Ba3As4O (P2_1/c) was studied in r²SCAN+rVV10, where its average volume per atom equals 28.3 Å³ per atom.

NbV7C8 (P3m1) was studied in PBEsol, where its average volume per atom equals 9.9 Å³ per atom.

Mg2BiSbO6 (R-3) was studied in MACE-MPA-0 (machine-learned potential), where its average volume per atom equals 13.0 Å³ per atom.

Sb3Ga2N5 (I-4m2) was studied in r2SCAN, where its average volume per atom equals 15.2 Å³ per atom.

Within HSE06+D3, PoSe2 (P-3m1) is found to have an average volume per atom of 27.2 Å³ per atom.

Sc2ZnSb4 (scandium zinc antimonide) (P-4m2) ((001) biaxial strain, ε = -0.8%) was studied in PET-MAD-S 1.6 (machine-learned potential), where its average volume per atom equals 24.1 Å³ per atom.

Within r²SCAN+SOC, HfNbZnC (hafnium niobium zinc carbide) (P-3m1) is found to have an average volume per atom of 15.4 Å³ per atom.

Within r²SCAN+rVV10, C11H11BrO2S (P-1) is found to have an average volume per atom of 10.5 Å³ per atom.

Within r2SCAN, Ba7H12At2 (P-6) is found to have an average volume per atom of 21.6 Å³ per atom.

Within r2SCAN, Hf2GeSi (P21/m) is found to have an average volume per atom of 17.5 Å³ per atom.

Within r²SCAN+rVV10, Ba3Ti2S7 (barium titanium sulfide) (Cmmm) is found to have an average volume per atom of 23.6 Å³ per atom.

Within r2SCAN, Hf4InSnB2 (hafnium indium tin boride) (P-6m2) is found to have an average volume per atom of 18.8 Å³ per atom.

Within rev-vdW-DF2, ZnB2C8N8 (P-3m1) is found to have an average volume per atom of 15.1 Å³ per atom.

intermetallic Zr2NbCo2 (Immm) was studied in r2SCAN, where its average volume per atom equals 16.8 Å³ per atom.

NiPd14Au (Amm2) was studied in r2SCAN, where its average volume per atom equals 14.9 Å³ per atom.

FeNb2S6 (iron niobium sulfide) (Cm) (uniaxially strained by -1.6% along [010]) was studied in HSE06+D3, where its average volume per atom equals 18.0 Å³ per atom.

Yb2Te4O11 (C2/c) was studied in r2SCAN, where its average volume per atom equals 14.2 Å³ per atom.

Within r2SCAN, YSc2AgN (yttrium scandium silver nitride) (P4/mmm) is found to have an average volume per atom of 18.8 Å³ per atom.

Cs3KLi2P2 (cesium potassium lithium phosphide) (Pm) was studied in HSE06, where its average volume per atom equals 33.8 Å³ per atom.

Within r2SCAN, ScPdAuSn (F-43m) is found to have an average volume per atom of 18.4 Å³ per atom.

Within r2SCAN, full-Heusler Fe2MnGe is found to have an average volume per atom of 12.1 Å³ per atom.

MnTi(PO4)2 (P2_1/m) was studied in r²SCAN+U, where its average volume per atom equals 12.2 Å³ per atom.

Within r2SCAN, La2NiNpS5 (lanthanum nickel neptunium sulfide) (Cmc2_1) is found to have an average volume per atom of 22.4 Å³ per atom.

Within BLYP, SrAl3Si (I4mm) is found to have an average volume per atom of 23.0 Å³ per atom.

Within r2SCAN, Y2AlInO6 (Cm) is found to have an average volume per atom of 12.8 Å³ per atom.

As measured, unstrained Pt3In (Pm-3m) has a volume of 15.86 Å³/atom (diffraction). Within r2SCAN, Pt3In (I4/mmm) (+1.6% uniaxial strain along [110]) is found to have an average volume per atom of 16.4 Å³ per atom.

Within r²SCAN+U+rVV10, CdCl2-type NiI2 is found to have an average volume per atom of 29.9 Å³ per atom.

In the lab, InN (P63mc) at ambient pressure shows a volume of 15.39 Å³/atom (diffraction). zincblende InN (P = 7.5 GPa) was studied in r2SCAN, where its average volume per atom equals 14.9 Å³ per atom.

CrV3S6 (chromium vanadium sulfide) (P6_322) was studied in r2SCAN, where its average volume per atom equals 16.3 Å³ per atom.

intermetallic Lu3NiGa2Al3 (P-62m) was studied in SevenNet-l3i5 (machine-learned potential), where its average volume per atom equals 18.8 Å³ per atom.

Within r²SCAN+rVV10, Ag5InTe6 (silver indium telluride) (C2/m) is found to have an average volume per atom of 25.3 Å³ per atom.

Experimentally, WS2 (P63/mmc) has a volume of 17.68 Å³/atom (diffraction). tungstenite (WS2) (P6_3/mmc) was studied in LDA, where its average volume per atom equals 17.1 Å³ per atom.